First-principles data

Calculations on Cl substituting for F in SrMnF6 [R-3m] (1 in 24) with r²SCAN yield a calculated widest gap near the Fermi level of 2.460 eV and a calculated gap between filled and empty levels of 2.460 eV.

Calculations on K5CoSeO2 [P4/mmm] with GAM yield a calculated widest gap near the Fermi level of 0.430 eV and a calculated gap between filled and empty levels of 0.205 eV.

With HSE06, we obtain for the point defect V_Ti× (site 1 of 5) in Ti₅Pt₄NiGe₅ [Cm, no. 8] (45 atoms per supercell) (remark: doubtful: the run may have ended in a false, metastable or unconverged electronic or spin state) a calculated widest gap near the Fermi level of 0.454 eV, a net spin moment of the cell of 0.500 μB and a largest spin moment on one atom of 0.534 μB.

Experiment gives Ag2V4O11 (C2/m) a band gap of 2.1 eV (nanostructure, UV-vis absorption). Calculations on Zr substituting for V (site 2 of 2) in Ag2V4O11 [P-1] (1 in 8) with HSE06 (remark: doubtful: the cells may differ in a second way, such as a distortion that only some of them made, so their differences needn't come from the stated change) yield a calculated widest gap near the Fermi level of 2.002 eV and a calculated gap between filled and empty levels of 2.002 eV.

With r²SCAN, we obtain for Ba substituting for Cs in Cs2Li2HfSe4 [C222] (1 in 8) a calculated widest gap near the Fermi level of 2.521 eV and a calculated gap between filled and empty levels of 0.243 eV.

Calculations on BaZn₂Si₂O₇ [Cmcm, no. 63] with HSE06 yield a calculated widest gap near the Fermi level of 5.254 eV and a calculated gap between filled and empty levels of 5.254 eV.

Calculations on Ti₂PtPdGe₂ [Pm, no. 6] with SOGGA11 yield a calculated widest gap near the Fermi level of 0.806 eV and a calculated gap between filled and empty levels of 0.806 eV.

Experimentally, Sr2MnGe2O7 (P-421m) has a band gap of 3.5 eV (powder, diffuse reflectance) and an ordered moment of 3.99 μB (for Mn, 2.5 K, neutron powder diffraction). With DD-PBE0, we obtain for Sr₂MnGe₂O₇ melilite a calculated widest gap near the Fermi level of 4.496 eV, a calculated gap between filled and empty levels of 4.496 eV and a largest spin moment on one atom of 4.275 μB.

With r²SCAN, we obtain for the point defect S_O (6-fold site) in Cs₂CaCd₂O₄ [C2/m, no. 12] (1/12 substitution) a calculated widest gap near the Fermi level of 1.853 eV and a calculated gap between filled and empty levels of 1.853 eV.

Calculations on the point defect Hgᵢ× in CdHg₂Zn₃Te₆ [Cm, no. 8] (36 atoms per supercell) with BLYP+U yield a calculated widest gap near the Fermi level of 0.339 eV and a calculated gap between filled and empty levels of 0.339 eV.

With PBEsol0, we obtain for the point defect Teᵢ× in Cd₄ZnSe₄Te [Cm, no. 8] (30 atoms per supercell) a calculated widest gap near the Fermi level of 1.958 eV and a calculated gap between filled and empty levels of 1.958 eV.

Calculations on the point defect V_S× (next to 1 Re and 2 Ta) in a sheet of TaMoReS₆ (27 atoms per supercell) with HSEsol yield a calculated widest gap near the Fermi level of 1.406 eV and a calculated gap between filled and empty levels of 1.406 eV.